Compound, Symmetry, System, experimental value, Functional, Remark, Result
BaAuPb, P-6m2, -, -, r²SCAN, -, theoretical density 9.55 g/cm³; cohesive energy (E_coh) 3.48 eV atom⁻¹; electronic DOS g(E_F) 0.23 per eV per atom
antiperovskite SrPt3P, -, -, "band gap 0 eV (a metal, no gap)", r²SCAN, -, computed E_gap 0.00 eV
rhombohedral cobalt hexafluorozirconate, -, -, volume 15.07 Å³/atom (diffraction), r²SCAN, -, V/N 15.0 Å³ per atom
GeIBr, Pnma, -, -, "r²SCAN, of the electrons alone, at long wavelengths", -, optical anisotropy Δn 0.297; real part of the refractive index 2.607
Ba2WO3F4, Cc, -, -, r²SCAN, -, computed E_gap 4.24 eV
CsRbV2H6, P-6m2, -, -, HSE06, -, computed E_g^dir 3.68 eV
delafossite CuGaO2, R-3m, -1.2% biaxial strain in the (0001) plane, -, PBEsol, -, "lowest Γ-point phonon frequency excluding acoustic modes (imaginary reported as negative) 127.1 cm^-1; κ_l,avg (300 K) 31.60 W/(m K); κ_lat ⊥ c at room temperature 23.98 W/(m K)"
NaCl-type silicon monotelluride, -, -, -, r²SCAN+rVV10, -, theoretical density 5.42 g/cm³; cohesive energy (E_coh) 3.41 eV atom⁻¹; electronic DOS g(E_F) 0.207 per eV per atom
CdAl4TcS8, R3m, -, -, r²SCAN+rVV10, -, theoretical density 3.68 g/cm³; cohesive energy (E_coh) 4.43 eV atom⁻¹
GeSi2C2Sn, P3m1, -, -, PET-OMat-S (machine-learned potential), -, Voigt–Reuss–Hill shear modulus 65.24 GPa; polycrystalline Young's modulus (Hill) 163.4 GPa; C11 183.1 GPa; C12 56.50 GPa; C13 65.68 GPa; C33 264.7 GPa
Ba3VO3(BO3), P-3, -, -, r²SCAN+U, -, magnetic moment per atom 0.00 Bohr magnetons per atom
alpha-tellurium dioxide, P4_12_12, -, -, r²SCAN, -, largest principal effective mass of holes 2.43 mₑ; smallest direct gap between the top two valence bands near the band edge 0.50 eV; minimum energy separation to the next conduction band for states near the CBM 0.71 eV
sodium tetrabromoaluminate, I-42m, element: Na, -, "PBEsol, harmonic", -, "lowest Γ-point optical phonon frequency (PBEsol, negative if imaginary) 30 cm^-1; highest Γ-point phonon frequency without LO-TO splitting (PBEsol) 394 cm^-1; PBEsol-calculated frequency of the lowest-lying cell-doubling phonon (negative for an unstable mode) -21 cm^-1; largest imaginary phonon frequency from PBEsol (shown as negative, 0 if none) -21 cm^-1; maximum phonon frequency (PBEsol) 423 cm^-1"
LiBaBi, P6_3/mmc, -, -, HSE06@PBE, -, computed E_gap 0.94 eV
CsNaO, P6_3mc, -, -, PBE, -, computed E_g^dir 1.46 eV
Sr3LaP3, R3c, -, -, HSE06, -, computed E_gap 1.60 eV
NbAl3, Pm-3m, -, -, r²SCAN, -, magnetic moment per atom 0.00 Bohr magnetons per atom
rock-salt CaS, Fm-3m, +2% uniaxial strain along [001], -, r²SCAN+rVV10, doubtful, CBM effective mass 0.42 mₑ
SrMo6S8, R-3, -, volume 18.84 Å³/atom (diffraction), PBE, -, V/N 19.3 Å³ per atom
ThPtH6, P-6, -, -, r²SCAN, -, formation energy per atom -0.31 eV atom⁻¹
CuPt-ordered Ga2PAs, R3m, "neutral vacancy on the phosphorus sublattice, cell size N_atoms = 28", "undoped Ga2PAs (alloy, F-43m): band gap 2.0 eV (300 K)", MS2, -, computed maximum gap around the Fermi energy 0.693 eV; computed HOMO-LUMO energy gap ΔE_HL 0.000 eV
LaFeRh4, Cmmm, -, -, PBE, -, highest magnetic moment on any atom 2.67 μ_B; net magnetization 0.00 T; magnitude of the spin polarisation of the Fermi-level density of states 0.0 %; ferromagnetic stabilization energy relative to the lowest competing magnetic order -6 meV per magnetic atom
InNaO, P-42m, -, -, r²SCAN, -, V/N 21.4 Å³ per atom
Li2LuBiI6, P21/m, -, -, HSE06, -, computed E_gap 1.66 eV
AsVO4, Cmcm, -, -, LDA+U, -, CBM effective mass 0.70 mₑ
zinc-blende InP, F-43m, "As substituting for P, 1 in 16", -, PBE+D3(BJ), doubtful: it includes the strain energy of another functional's geometry, substitutional energy 0.07 eV
LaCd4Bi4, P-3m1, -, -, r²SCAN, -, theoretical density 7.64 g/cm³; decomposition energy (negative if stable) 64 meV per atom; cohesive energy (E_coh) 2.17 eV atom⁻¹; electronic DOS g(E_F) 0.30 per eV per atom
antifluorite sodium telluride, -, -, -, PBEsol+D3(BJ), -, lowest Γ-point phonon frequency excluding acoustic modes (imaginary reported as negative) 153.9 cm^-1
ThAg2As2, P6_3/mmc, -, -, HSE06, -, computed E_gap 0.00 eV
SbOBr, P21, -, -, r²SCAN+D4, -, magnetic moment per atom 0.00 Bohr magnetons per atom
In2AlN3, P-3m1, -, -, PET-OMAD-S (machine-learned potential), -, bulk elastic modulus 188 GPa
Bi3IBr, C2/m, -, -, r²SCAN+rVV10, -, decomposition energy (negative if stable) 20 meV per atom